DFT results

According to PBEsol, a (110) slab of Co1 Fe1 Ni3 in I4mm, tetragonal (3.5 Å thick) has an E_surf of 2.70 J/m².

At the r²SCAN+U level, rutile CoF2 shows a m_e* of 21.00 m_0.

At the r2SCAN level, NbNi5Zn2 in I4/mmm shows an occupation n_4d per Nb atom of 4.4, a band center ε_4d − E_F of occupied Nb states of -3.34 eV, an occupation n_3d per Ni atom of 8.9, a band center ε_3d − E_F of occupied Ni states of -2.00 eV, an occupation n_3d per Zn atom of 10 and a band center ε_3d − E_F of occupied Zn states of -7.43 eV.

At the r2SCAN level, Al1 Fe2 Mg1 Rh4 in P4/mmm, tetragonal shows a magnetic moment per atom of 1.13 μ_B/atom.

At the r²SCAN+U level, Ba1 Mn2 O14 P4 in P-1, triclinic shows an average phonon frequency of the Ba atoms of 87 cm⁻¹, an average phonon frequency of the Mn atoms of 281 cm⁻¹, an average phonon frequency of the P atoms of 637 cm⁻¹ and an average phonon frequency of the O atoms of 519 cm⁻¹.

According to r²SCAN+rVV10, GeOF2 in Pnna has a shear modulus G of 9.3 GPa, an E of 20.8 GPa, a Poisson coefficient of 0.12, a mass density of 3.70 g/cm^3, an inverse volume compressibility of 8.8 GPa and an A_U of 0.70.

At the PET-OMat-S (machine-learned potential) level, Ba1 Cu5 Mg5 Sr1 in Pmmm, orthorhombic (remark: without LO-TO splitting) shows a highest Γ-point phonon frequency of 296 cm⁻¹.

According to r²SCAN shifted to the HSE06 gap, F6 Fr2 Na1 Rh1 in Fm-3m, cubic has a lowest photon energy with direct absorption coefficient α_dir ≥ 10 μm⁻¹ of 7.31 eV, an absorption coefficient at 589 nm from direct transitions of 0.00 per μm and an ideal solar cell efficiency η (thickness L = 0.5 μm, direct absorption) of 0.0 %.

According to HSE06, the (121) surface of Sr3CaGe2 in Ibam (ending in Sr over Sr and SrCa, from the bulk band edges) has an E_vac − E_CBM of 1.79 eV.

At the r2SCAN level, Li3 Np3 S8 U1 in R-3m, rhombohedral shows a magnetic moment per atom of 0.93 μ_B/atom.

At the r²SCAN+rVV10 level, the point defect Se(Te) in Cu2 Rb2 Te4 Ti1 in C222, orthorhombic (1 out of 16) (remark: doubtful: it includes the strain energy of another functional's geometry) shows a substitution energy of -0.56 eV.

At the r²SCAN+U level, MgCrSF5 in P1 shows a bulk elastic modulus of 13 GPa.

According to r2SCAN, 33R-SiC has an elastic constant C11 of 524 GPa, an elastic constant C12 of 110 GPa, an elastic constant C13 of 51.8 GPa, an elastic constant C33 of 576 GPa, an elastic constant C44 of 174 GPa and an elastic constant C14 of 5.0 GPa.

According to LDA, Ba1 Ni1 Pb6 Pt1 Sr1 in Amm2, orthorhombic (remark: doubtful: it includes the strain energy of another functional's geometry) has an E_f of -0.38 eV atom⁻¹.

According to r2SCAN, Ag1 La3 Se7 Sn1 in P6_3, hexagonal has a hole Fröhlich polaron binding energy of 30 meV and a large-polaron binding energy for electrons of 33 meV.

Experiment gives Sb (rhombohedral, R-3m) a bulk modulus of 38.2 GPa. At the r²SCAN+rVV10 level, Sb in Im-3m shows a bulk elastic modulus of 67 GPa.

When NiAl (Pm-3m) is measured, the volume is 11.96 Å³/atom (diffraction). At the HSEsol level, B2 NiAl shows a V/N of 11.5 A^3/atom.

At the HSE06+D3 level, Sb2 Sn2 Te5 in P-3m1, trigonal shows a theoretical band gap E_g of 0.18 eV.

According to HSE06, Eu1 Mo1 O6 Ra2 in Fm-3m, cubic has a theoretical energy gap for one spin direction of 3.79 eV.

According to r²SCAN with HSE06 band edges, the point defect Al(Ta) in titanite-type CaAlTaO5 has a 300 K emission peak width (FWHM) for capture of a CBM electron by the -1 charge state of 0.73 eV.

At the r²SCAN+rVV10 level, Cs2 Cu1 I3 in C2/c, monoclinic shows a theoretical smallest direct band-gap energy E_g,dir of 2.98 eV and a theoretical E_g^SOC of 2.89 eV.

At the r²SCAN+D3(BJ)-ATM level, Be2 Cd1 Te4 Zn1 in P3m1, trigonal shows a lowest ω_opt(Γ) (< 0 if imaginary) of 28.44 cm⁻¹, a relative permittivity ε_r (electronic contribution, averaged over directions) of 7.221 and a directionally averaged long-wavelength refractive index of 2.687.

According to HSE06 + SOC, As1 Cu1 Ge1 S1 in R3m, rhombohedral has an intrinsic Seebeck coefficient along the a axis at 300 K of -399 uV/K, an intrinsic Seebeck coefficient along the a axis at 600 K of -210 uV/K, an intrinsic Seebeck coefficient along the a axis at 900 K of -160 uV/K, a Seebeck coefficient along c at zero doping and T = 300 K of -471 uV/K, a Seebeck coefficient along c at zero doping and T = 600 K of -315 uV/K and a Seebeck coefficient along c at zero doping and T = 900 K of -264 uV/K.

According to MACE-MPA-0 (machine-learned potential), As4 B3 In1 in Cm, monoclinic has a V/N of 17.0 A^3/atom.